Computed values

matlockite-type CaFCl, 6 GPa by GGA-PBEsol => change in volume -7.833 %
rhombohedral SrZrO3 (strontium zirconium oxide) (space group R-3c, rhombohedral) by r²SCAN, harmonic => lowest optical phonon at Γ (negative if imaginary) by r2SCAN -40 cm⁻¹, highest phonon at Γ without the LO shift by r2SCAN 801 cm⁻¹, lowest phonon among the waves that double the cell (negative if imaginary) by r2SCAN 56 cm⁻¹, most imaginary phonon (negative, or 0 if there is none) by r2SCAN -40 cm⁻¹, top of the phonon spectrum by r2SCAN 801 cm⁻¹
cubic AgZnF3 (silver zinc fluoride) (space group Pm-3m, cubic), (2 1 0)-oriented surface by r²SCAN+rVV10 => surface semilocal electron affinity 5.00 eV, surface semilocal ionisation energy 6.94 eV
rhombohedral HfSiC2 (11-20) (space group R3m, rhombohedral), 9.8 Å slab by HSE06@PBE => surface electron affinity 2.62 eV
trigonal HfTa2C3 (hafnium tantalum carbide) (space group P-3m1, trigonal) by r²SCAN => elastic constant C33 573.6 GPa, elastic constant C44 250.9 GPa, Drude plasma energy (mean over directions) 6.188 eV, Drude plasma energy (in the basal plane) 6.330 eV, Drude plasma energy (along c) 5.894 eV, resistivity times mean free path, ρλ (mean over directions) 10.94 10⁻¹⁶ Ω m²
tetragonal intermetallic Pt3Sn (space group I4/mmm, tetragonal) by GGA-PBE => density 17.38 g/cm³, cohesive energy 5.23 eV/atom, states at Fermi level 1.01 per eV per atom
Th2Pd (space group I4/mcm) by r²SCAN => density 11.86 g/cm³, cohesive energy 5.84 eV/atom, states at Fermi level 0.973 per eV per atom
zinc-blende AlSb, [001] axis strained uniaxially by +1.5% by GW (G₀W₀@PBE) => computed smallest direct gap 2.254 eV; vs measured: AlSb (F-43m): smallest direct gap = 2.22 eV (single crystal, 300 K, p-type, electroreflectance)
rock-salt NaCl by GGA-PBEsol (remark: without LO-TO splitting) => top optical phonon 167 cm-1; vs measured: NaCl (Fm-3m): highest zone-centre phonon = 164 cm⁻¹ (film, far-infrared transmission)
Cr3Mn2ZnSi9 (space group C2) by r²SCAN => density 5.60 g/cm³, energy above competing phases 67 meV/atom, cohesive energy 4.21 eV/atom
tetragonal ordered Mg0.5Hg0.5S (space group P-4m2, tetragonal), [001] axis strained uniaxially by -1% by MS2 => mean electron mass 0.18 m_e
trigonal AlBP2 (space group P3m1, trigonal) by GGA-PBE => volume 16.1 Å³/atom